DFT results

Task: estimate the r2SCAN+rVV10 result for Sn4SbTe2S in P2/m.
Answer: ⟨V_Bader⟩(Sn) 24.6 Å^3, ⟨V_Bader⟩(Sb) 32.2 Å^3, ⟨V_Bader⟩(Te) 35.8 Å^3 and ⟨V_Bader⟩(S) 27.3 Å^3

Q: What does GW (G0W0@r2SCAN) give for SrAl2Se4 in Cccm?
A: The theoretical lowest direct bandgap is 4.83 eV, the spectral weight of the quasiparticle peak at the VBM is 0.79, the quasiparticle residue at the bottom of the conduction band is 0.82, the theoretical band gap including spin-orbit coupling is 4.75 eV and the theoretical smallest direct gap including spin–orbit coupling (SOC) is 4.75 eV.

Q: What does r2SCAN+rVV10 give for RbAuTe in Pmma, no. 51 (at 300 kelvin)?
A: The median speed of heat-carrying phonons along the highest-κ direction is 1.0 km/s and the median τph (heat carriers, highest-κ direction) is 3.8 ps.

Q: What does Boltzmann equation in r2SCAN give for Cu2InAlTe4 in I-4?
A: The wave-like tunneling fraction of the lattice thermal conductivity at room temperature from the Boltzmann transport equation with r2SCAN is 0.96 %, the ratio of maximum to minimum directional lattice thermal conductivity at room temperature from the Boltzmann transport equation with the r2SCAN functional is 1.08, the lowest principal lattice thermal conductivity at room temperature from the phonon Boltzmann equation with r2SCAN force constants is 7.07 W/m·K, the r2SCAN BTE mode-averaged phonon linewidth normalized by frequency at room temperature is 1.23 % and the r2SCAN direction-averaged lattice thermal conductivity κL at room temperature is 7.43 W/m·K.

Experiment gives Cu2ZnSnSe4 (I-4) a highest zone-centre phonon of 236 cm⁻¹ (powder, Raman).
Q: What does vdW-DF3-opt2 give for stannite-type Cu2ZnSnSe4 (remark: without LO-TO splitting)?
A: The highest-frequency Γ mode without LO–TO splitting is 218 1/cm.

Task: estimate the r²SCAN result for AgNaVF6 in F-43m, no. 216.
Answer: density ρ 3.329 g/cm^3, average nearest-neighbour interatomic distance 2.030 angstrom, lattice parameter a 8.388 angstrom and ⟨d⟩ from the Na site to its 12 NNs 2.976 angstrom

Q: What does r²SCAN give for WO2(SeO3) in Cc?
A: The elastic shear modulus is 32.7 GPa, the tensile modulus is 80.4 GPa, the Poisson ratio is 0.23, the density ρ is 5.83 g/cm^3, the bulk modulus of elasticity is 42.7 GPa and the universal anisotropy index A^U is 3.3.

Q: What does r²SCAN give for TlAc(SeO3)2 in R-3, no. 148?
A: The hole effective mass mh* in the (001) plane is 2.6 m_0 and the hole effective mass along [001] is 1.1 m_0.